Simulation summary

At the PET-OMAD-S (machine-learned potential) level, columbium carbide (P63/mmc) (remark: without LO-TO splitting) shows a top optical phonon of 714 cm-1.
According to rVV10, a sheet of SnO (Pmn21) (3 layers) has a cleavage energy of 0.4 J/m2.
According to r2SCAN, YNi2GeP (I4mm) has a net moment of 0.0 μB/atom.
According to r2SCAN, L12 Pt3Ag has a volume of 16 Å³/atom. As measured, it has a volume of 14.83 Å³/atom (diffraction).
According to r2SCAN, rock-salt LuTe (Fm-3m) has a density of 9.21 g/cm³, a cohesive energy of 4.53 eV/atom and a states at Fermi level of 0.54 per eV per atom.
At the r2SCAN level, Co3Se2S (Pmmn) (remark: the magnetic order is undecided) shows a net moment of 0.4 μB/atom.
At the PBE level, MAX-phase niobium gallium carbide shows a volume of 15 Å³/atom.
At the r2SCAN+U level, FeGeO3(OH) (Pm) shows a bulk modulus of 178 GPa.